Calculated properties

Calculations on Li₃Al₂CrO₆ [C2/m, no. 12] with r²SCAN+U yield a magnetic moment of 0.00 μ_B/atom.
Calculations on SrCaAuSb [F-43m, no. 216] with r²SCAN+rVV10 yield a convex hull distance ΔE_hull of 47 meV atom⁻¹, a crystal binding energy relative to isolated atoms of 3.71 eV atom⁻¹, a volumetric mass density of 6.63 g/cm3 and a SOC-corrected formation energy of -1.001 eV atom⁻¹.
With r2SCAN meta-GGA, we obtain for SrAg₁₂ [I4/mmm, no. 139] a volume-normalized absorption cross section of a small nanosphere in water (400–700 nm) of 47 μm²/μm³ and a volume-normalized absorption cross section of a small nanosphere in water (700–1350 nm) of 1.6 μm²/μm³.
Calculations on CuTa₂F₁₂ [P-1, no. 2] with r²SCAN+rVV10 yield a Cu spin moment magnitude (with SOC) of 0.80 μB and a net spin magnetisation including spin-orbit coupling of 1.00 μB per formula unit.
With r2SCAN meta-GGA, we obtain for Sc₅Zr₄N₁₀ [C2/m, no. 12] a shear elastic modulus of 151 GPa and a tensile modulus of 367 GPa.
Calculations on electron carriers in TiCoAs [Pnma, no. 62] with r²SCAN+SOC (remark: The undoped crystal's own electrons and holes change the coefficient by 10 μV/K or more up to 10²⁰ per cm³ at 300 K, up to 10²¹ at 600 K and up to 10²¹ at 900 K, and the second set's often at heavier doping and lower temperature too. Those values hang on the overlap, and on giving electrons and holes the same relaxation time. r2SCAN can close a real gap. HSE06 gives these bands no gap) yield a Seebeck coefficient at 600 K and a carrier concentration of 1e+18 cm⁻³ of -11 μV/K, a Seebeck coefficient at 600 K and a carrier concentration of 1e+19 cm⁻³ of -11 μV/K, a Seebeck coefficient at 600 K and a carrier concentration of 1e+20 cm⁻³ of -16 μV/K and a Seebeck coefficient at 600 K and a carrier concentration of 1e+21 cm⁻³ of -47 μV/K.
With r²SCAN+rVV10, we obtain for GaS [C2/m] (at 300 K) a lattice component of thermal conductivity (κl) of 12 W/(m·K), a κ_lat without phonon-isotope scattering of 13 W/(m·K), a phonon thermal conductivity for a grain size of 100 nm of 6.8 W/(m·K), a lattice thermal diffusivity of 7.2 mm²/s, a volumetric heat capacity at constant volume of 1.71 MJ/(m³ K) and an anharmonic phonon linewidth as a percentage of phonon frequency (weighted by heat capacity) of 0.55. As measured, GaS (P63/mmc) has a thermal conductivity of 10 W/(m K) (single crystal, in the basal plane, 295 K, steady-state heat flow).
Calculations on Pd8SnSi2 [C2/m] with r2SCAN meta-GGA yield a minimum Pd–Si interatomic distance of 2.39 Å and a minimum Pd–Sn interatomic distance of 2.67 Å.
Calculations on BiTaO4 [Pnna] (at 300 K) with r2SCAN meta-GGA yield a lattice component of thermal conductivity (κl) of 3.5 W/(m·K), a κ_lat without phonon-isotope scattering of 3.5 W/(m·K), a phonon thermal conductivity for a grain size of 100 nm of 2.9 W/(m·K), a lattice thermal diffusivity of 1.5 mm²/s, a volumetric heat capacity at constant volume of 2.36 MJ/(m³ K) and an anharmonic phonon linewidth as a percentage of phonon frequency (weighted by heat capacity) of 2.8.
Calculations on Sr₅P₄ [Cmce, no. 64] with r²SCAN+SOC (remark: The undoped crystal's own electrons and holes change the coefficient by 10 μV/K or more up to 10¹⁸ per cm³ at 900 K, and the second set's often at heavier doping and lower temperature too. Those values hang on the gap, and on giving electrons and holes the same relaxation time. r2SCAN usually makes a gap too narrow. HSE06 gives these bands a gap of 1.49 eV) yield an undoped electrical conductivity over relaxation time along the a axis at 600 K of 2.7e-05 ×10¹⁸ per Ω m s, an undoped electrical conductivity over relaxation time along the a axis at 900 K of 0.0012 ×10¹⁸ per Ω m s, a σb/τ (undoped, 600 K) of 0.00069 ×10¹⁸ per Ω m s, a σb/τ (undoped, 900 K) of 0.033 ×10¹⁸ per Ω m s, an intrinsic c-axis conductivity per unit relaxation time (σc/τ) at T = 600 K of 0.0010 ×10¹⁸ per Ω m s and an intrinsic c-axis conductivity per unit relaxation time (σc/τ) at T = 900 K of 0.046 ×10¹⁸ per Ω m s.
With r2SCAN meta-GGA, we obtain for Pd₃Ga₂ [I4/mmm, no. 139] a maximum ρλ over the transport axes of 15.6 ×10⁻¹⁶ Ω m².
With GGA-PBEsol, we obtain for BaPdZnGa [R3m, no. 160] a lowest zone-center optical phonon frequency (negative if imaginary) of 56.10 cm^-1, a basal-plane resistivity due to electron-phonon scattering at 300 K of 27.51 μΩ cm, a phonon-limited electrical resistivity ρc at 300 K of 129.7 μΩ cm, a λep of 0.666 and an electronic MFP λe (T = 300 K) of 4.347 nm.
Calculations on CeMoN₃ [Pnma, no. 62] with HSE06 hybrid DFT yield a computed bandgap of 0.00 eV.
Calculations on Ca₃Al₃N₅ [P-1, no. 2] (at a temperature of 600 K) with r2SCAN meta-GGA yield a median MFP of heat-carrying phonons of 17 nm, a median heat-carrier speed of 4.4 km s⁻¹ and a κ-weighted median phonon relaxation time of 3.3 ps.
With HSE06 hybrid DFT, we obtain for SrZnOsO5 [P-1] a computed smallest valence-to-conduction band separation at the same k-point of 1.06 eV.
With r2SCAN meta-GGA, we obtain for CaLa₃Si₈ [P-4m2, no. 115] a volume-normalized absorption cross section of a small nanosphere in water (400–700 nm) of 17 μm²/μm³ and a volume-normalized absorption cross section of a small nanosphere in water (700–1350 nm) of 5.7 μm²/μm³.
With r²SCAN+rVV10 with HSE06 band edges, we obtain for a Br interstitial in Mg₂BrCl₃ [R-3m, no. 166] (in the growth environment that most promotes this defect) a formation energy at the VBM for charge state +2 of 2.11 eV, a formation energy at the VBM for charge state +1 of 1.46 eV and a formation energy at the VBM for charge state 0 of 3.92 eV.
With r2SCAN meta-GGA, we obtain for YbPd₂Ge₂ [I4/mmm, no. 139] a maximum ρλ over the transport axes of 11.2 ×10⁻¹⁶ Ω m².
Calculations on Ti₃SiC [Cmcm, no. 63] with r2SCAN meta-GGA yield an unscreened plasma energy ħω_pl of 3.9 eV, an rms Fermi velocity √⟨v_F²⟩ of 0.35 ×10⁶ m/s, an electronic density of states N(EF) for both spin directions of 0.64 per eV per atom, an EPC constant λ of 0.39, a transport EPC parameter of 0.43 and a phonon energy at which the cumulative transport electron-phonon coupling reaches half its total of 30 meV.
With r2SCAN meta-GGA, we obtain for Sc₆AuAs₂Se₃ [C2/m, no. 12] a volume-normalized absorption cross section of a small nanosphere in water (400–700 nm) of 18 μm²/μm³ and a volume-normalized absorption cross section of a small nanosphere in water (700–1350 nm) of 12 μm²/μm³.
Calculations on LaYBi2 [R-3m] with HSE12 (remark: without LO-TO splitting) yield a highest Γ-point phonon frequency of 163 cm^-1.
With r²SCAN+rVV10, we obtain for Cs6Au3Br2Cl [C2/m] an average Bader volume per Cs atom of 40.3 Å3, an average Bader volume per Au atom of 51.0 Å3, an average Bader volume per Br atom of 47.8 Å3 and an average Bader volume per Cl atom of 40.5 Å3.
Calculations on AlSe [P6₃/mmc, no. 194] with r²SCAN+SOC yield an intrinsic electrical conductivity divided by the relaxation time at 900 K of 0.0016 ×10¹⁸ per Ω m s.
With r²SCAN+SOC, we obtain for electron carriers in ScO₂ [C2/m, no. 12] a max. power factor/τ (T = 300 K) of 20 ×10¹⁰ W/(m K² s), a max. power factor/τ (T = 600 K) of 41 ×10¹⁰ W/(m K² s) and a max. power factor/τ (T = 900 K) of 56 ×10¹⁰ W/(m K² s).